DFT results

MgCs₂H₄ [No. 139]; DFT (PBEsol); GH 12.81 GPa; polycrystalline Young's modulus (Hill) 30.89 GPa; stiffness matrix element C11 39.51 GPa; stiffness matrix element C12 12.13 GPa; stiffness matrix element C13 6.47 GPa
Zn₂Cd₃S₃Se₂ [No. 160]; Stillinger-Weber (force field); GH 38.58 GPa; polycrystalline Young's modulus (Hill) 97.00 GPa; stiffness matrix element C11 120.8 GPa; stiffness matrix element C12 39.82 GPa; stiffness matrix element C13 37.71 GPa; stiffness matrix element C33 127.4 GPa
B2 RuAl [Pm-3m]; PET-OMAD-S (machine-learned potential); GH 98.93 GPa; polycrystalline Young's modulus (Hill) 255.6 GPa; stiffness matrix element C11 299.7 GPa; stiffness matrix element C12 157.2 GPa; stiffness matrix element C44 123.2 GPa; Hill-averaged Poisson ratio 0.292; vs observed: shear modulus 106 GPa (polycrystal, experimental column of Table 8), Young's modulus 267 GPa, Poisson's ratio 0.28 (polycrystal, experimental column of Table 8)
Co₅V [No. 12]; SevenNet-0 (machine-learned potential); GH 63.30 GPa; polycrystalline Young's modulus (Hill) 170.3 GPa; maximum zone-centre phonon frequency ω_max of the modelled cell 247.1 cm-1; Hill-averaged Poisson ratio 0.346; longitudinal wave speed cL in a polycrystal 5.515 km/s; vt (polycrystal) 2.679 km/s
RuLuNaH₆ [No. 216]; DFT (PBEsol); GH 52.42 GPa; polycrystalline Young's modulus (Hill) 127.7 GPa; stiffness matrix element C11 146.3 GPa; stiffness matrix element C12 40.10 GPa; stiffness matrix element C44 51.97 GPa
Sr2IrO4 [P2/m]; SevenNet-0 (machine-learned potential); GH 32.41 GPa; polycrystalline Young's modulus (Hill) 84.95 GPa; Hill-averaged Poisson ratio 0.310; longitudinal wave speed cL in a polycrystal 4.451 km/s; vt (polycrystal) 2.334 km/s; θD from the mean sound velocity 301.1 K
ZrNb2Si3Ge3 [C2]; SevenNet-l3i5 (machine-learned potential); GH 78.92 GPa; polycrystalline Young's modulus (Hill) 196.1 GPa; Hill-averaged Poisson ratio 0.242; longitudinal wave speed cL in a polycrystal 5.923 km/s; vt (polycrystal) 3.455 km/s; θD from the mean sound velocity 451.2 K
Ge₃S₅Se [No. 8]; rVV10; GH 21.67 GPa; polycrystalline Young's modulus (Hill) 55.09 GPa; Hill-averaged Poisson ratio 0.272
CoMg₅ [No. 123]; EAM (force field) (remark: doubtful: it relaxed to a cell whose proportions differ from the given one's by over 8%); GH 18.29 GPa; polycrystalline Young's modulus (Hill) 48.09 GPa; stiffness matrix element C11 72.68 GPa; stiffness matrix element C12 18.39 GPa; stiffness matrix element C13 38.40 GPa; stiffness matrix element C33 53.65 GPa
CaSr₄O₅ [No. 87]; rigid-ion Morse (force field); GH 44.96 GPa; polycrystalline Young's modulus (Hill) 114.1 GPa; stiffness matrix element C11 167.6 GPa; stiffness matrix element C12 48.16 GPa; stiffness matrix element C13 31.17 GPa; stiffness matrix element C33 182.4 GPa
CuGa3As2Se2 [P-4m2]; DFT (PBEsol); GH 34.60 GPa; polycrystalline Young's modulus (Hill) 88.85 GPa; stiffness matrix element C11 121.3 GPa; stiffness matrix element C12 31.70 GPa; stiffness matrix element C13 53.09 GPa; stiffness matrix element C33 98.44 GPa
AlCu₄Y₅ [No. 123]; PET-OMat-S (machine-learned potential); GH 32.04 GPa; polycrystalline Young's modulus (Hill) 82.93 GPa; stiffness matrix element C11 101.4 GPa; stiffness matrix element C12 48.38 GPa; stiffness matrix element C13 53.01 GPa; stiffness matrix element C33 93.12 GPa